Calculated properties

We ran PET-OMAD-S (machine-learned potential) on intermetallic NbPt5Pd2 (No. 139) (remark: without LO-TO splitting) and found that its highest Γ-point phonon frequency is 205 cm-1.

We ran SCAN+rVV10 on L12 Ni3Sn (No. 221) (uniaxial strain ∥ [001]: +1.6%) and found that its electronic DOS in a window of about ±0.2 eV centered on the Fermi energy is 0.652 states/eV per atom, its mean Fermi velocity ⟨vF⟩ is 1.523 10⁵ m/s, its strain energy is 1.355 meV per atom and its applied uniaxial stress (σ > 0 for tension) is 2.337 GPa.

When intermetallic Ag3Au3Sn2 (No. 12) is calculated with r2SCAN meta-GGA, the enthalpy of formation is 0.00 eV per atom.

When intermetallic Pt13Cu3 (No. 38) is calculated with r2SCAN meta-GGA, the average Bader volume of Pt is 15.7 Å^3 and the average Bader volume of Cu is 10.2 Å^3.

When a sheet of NbMoS2Se2 (C2/m) (2 layers) is calculated with vdW-DF-cx (remark: doubtful), the work function Φ is 5.97 eV.

When NpIr2B2C (I4/mmm) is calculated with r2SCAN meta-GGA, the unsigned on-site spin magnetic moment (Np, w/ SOC) is 3.12 μ_B and the total spin magnetization with SOC is 3.26 μB per formula unit.

When AlB2-type niobium diboride is calculated with DFT (PBEsol), the electronic DOS in a window of about ±0.2 eV centered on the Fermi energy is 0.334 states/eV per atom and the mean Fermi velocity ⟨vF⟩ is 8.329 10⁵ m/s.

We ran r2SCAN meta-GGA on cuspidine-type Sr4Si2O7F2 and found that its Si 3p orbital occupancy per atom is 0.9, its occupied Si 3p band centre relative to the VBM is -3.18 eV, its O 2p orbital occupancy per atom is 5.2, its occupied O 2p band centre relative to the VBM is -1.72 eV, its F 2p orbital occupancy per atom is 5.8 and its occupied F 2p band centre relative to the VBM is -3.28 eV.

We ran r2SCAN+U on rubidium mercury nickel fluoride (Rb3Hg2NiF9) (No. 164) and found that its calculated smallest direct gap is 2.19 eV and its calculated band gap with SOC is 1.74 eV.

When YAP (yttrium monoaluminate) (300 K) is calculated with r2SCAN meta-GGA, the cubic anharmonic force as a percentage of the harmonic force at classical thermal displacements is 12, the percent of heat-carrying phonon scattering due to four-phonon processes is 3 and the wave-like tunneling share of κL in percent is 5.

When intermetallic Ba2PdPt (No. 11) is calculated with r2SCAN meta-GGA, the elastic modulus c44 is 18.6 GPa, the elastic modulus c55 is 15.4 GPa, the elastic modulus c66 is 20.9 GPa, the elastic modulus c15 is 2.1 GPa, the elastic modulus c25 is -1.2 GPa and the elastic modulus c35 is 0.4 GPa.

We ran HSE06 with spin–orbit coupling on conduction electrons in AlSiS (No. 166) and found that its thermopower at 300 K for a doping level of 1e+18 cm⁻³ is -550 μV K⁻¹, its thermopower at 300 K for a doping level of 1e+19 cm⁻³ is -352 μV K⁻¹, its thermopower at 300 K for a doping level of 1e+20 cm⁻³ is -164 μV K⁻¹ and its thermopower at 300 K for a doping level of 1e+21 cm⁻³ is -38 μV K⁻¹.

We ran r2SCAN meta-GGA on intermetallic Sc3Ga5 (No. 62) and found that its average net Bader charge per Sc atom is 1.46 e and its average net Bader charge per Ga atom is -0.88 e.

When rubidium nickel cobalt sulfide (Rb2Ni2CoS4) (No. 69) is calculated with r2SCAN meta-GGA, the μ0M is 0.058 T.

When Na6Po2O (No. 164) is calculated with r2SCAN shifted to the HSE06 gap, the long-wavelength index of refraction is 2.31, the ε_inf is 5.31, the optical constant n at 589 nm is 2.57, the double refraction at long wavelengths is 0.038, the Δn at 589 nm is 0.044 and the lowest photon energy with direct absorption coefficient α_dir ≥ 1 μm⁻¹ is 1.64 eV.

We ran HSE06 with spin–orbit coupling on conduction electrons in hafnium tin sulfide (HfSnS3) (No. 62) and found that its thermopower at 300 K for a doping level of 1e+18 cm⁻³ is -562 μV K⁻¹, its thermopower at 300 K for a doping level of 1e+19 cm⁻³ is -365 μV K⁻¹, its thermopower at 300 K for a doping level of 1e+20 cm⁻³ is -180 μV K⁻¹ and its thermopower at 300 K for a doping level of 1e+21 cm⁻³ is -37 μV K⁻¹.

When intermetallic MgY2Rh3 (No. 164) is calculated with PET-OMat-S (machine-learned potential), the enthalpy of formation is -0.73 eV per atom.

When C9H9NO5S (No. 2) is calculated with r2SCAN+rVV10, the m*h,∥c is 8.3 m₀ and the mh* (2° from a*) is 43 m₀.

We ran r2SCAN+rVV10 on UHBrCl (R3m) and found that its unsigned on-site spin magnetic moment (U, w/ SOC) is 2.18 μ_B.

We ran PET-OMat-S (machine-learned potential) on the (100) surface of Ni8In (I4/mmm) (7.6 Å film) and found that its surface energy is 2.19 J m⁻².

We ran r2SCAN+rVV10 on ordered Sr3Sb0.5P1.5 (No. 11) and found that its elastic modulus c44 is 21.6 GPa, its elastic modulus c55 is 17.1 GPa, its elastic modulus c66 is 17.5 GPa, its elastic modulus c15 is 2.0 GPa, its elastic modulus c25 is 0.4 GPa and its elastic modulus c35 is -5.2 GPa.

When Ba2FeUO6 (Fm-3m) is calculated with r2SCAN+U, the splitting between the top valence band and the next same-spin band is 0.58 eV and the absolute VBM↑–VBM↓ separation is 1.13 eV.

We ran r2SCAN+rVV10 on trigonal CaMg2Sb2(0001) on top of tetragonal CaO2(001) and found that its W_sep is 2.31 J m⁻², its shortest film–substrate distance is 1.89 Å and its interface dipole potential step ΔV is -0.24 eV.

When intermetallic Fe9Co2Mn (No. 123) is calculated with DFT (PBEsol), the polycrystalline transverse sound velocity is 3.508 km/s and the Debye temperature from elastic constants is 526.3 K.

When CsCuBr3 (cesium tribromocuprate(II)) (No. 139) (uniaxial strain ∥ [001]: +2.4%) is calculated with r2SCAN0 (remark: doubtful), the calculated direct band gap is 1.304 eV.

When rubidium platinum selenide (Rb2PtSe2) (No. 71) (biaxial ε∥ = +1.2%, (100) plane) is calculated with B3LYP, the lowest optical phonon frequency at Γ (imaginary shown as negative) is 42.88 cm-1.

We ran r2SCAN meta-GGA on intermetallic Zr2VFe3 (No. 166) and found that its magnetization M is 0.65 μB per atom.

We ran HSE06 with spin–orbit coupling on Zn0.5625Cd0.4375Se/Zn0.75Cd0.25Se on Zn0.75Cd0.25Se(001) and found that its CBM of Zn0.75Cd0.25Se relative to Zn0.5625Cd0.4375Se is 0.150 eV, its VBM of Zn0.5625Cd0.4375Se relative to Zn0.75Cd0.25Se is 0.0520 eV, its calculated bandgap of Zn0.5625Cd0.4375Se is 1.79 eV and its calculated bandgap of Zn0.75Cd0.25Se is 1.99 eV.

When cesium erbium zinc selenide (CsErZnSe3) (No. 63) is calculated with DFT-LDA, the lattice parameter a is 4.015 Å, the b-axis lattice constant is 15.452 Å and the unit-cell edge length c is 10.579 Å. Experiment gives it a = 4.117, b = 15.816, c = 10.857 Å (153 K, diffraction, on the paper's own axes).

When the AuGa2/AlGaAs2(110) interface is calculated with r2SCAN meta-GGA, the interface energy is 0.93 J m⁻².

We ran HSE06 hybrid DFT on the Al interstitial in hafnon (hafnium orthosilicate) and found that its zero-phonon energy for hole capture at a centre of charge 0 is 6.26 eV, its reorganization energy for hole capture by the q = 0 defect is 1.01 eV, its mean energy of the phonons coupled to hole capture by a centre of charge 0 is 74 meV, its HR factor S, lower limit (h⁺ capture, charge state 0) is 13.6, its classical activation energy for non-radiative capture of a hole by the defect with charge 0 is 6.83 eV and its vertical emission energy for radiative hole capture by the 0 state is 5.25 eV.

We ran r2SCAN meta-GGA on erbium platinum germanide (ErPtGe2) (No. 71) and found that its average net Bader charge per Er atom is 1.68 e, its average net Bader charge per Pt atom is -1.39 e and its average net Bader charge per Ge atom is -0.15 e.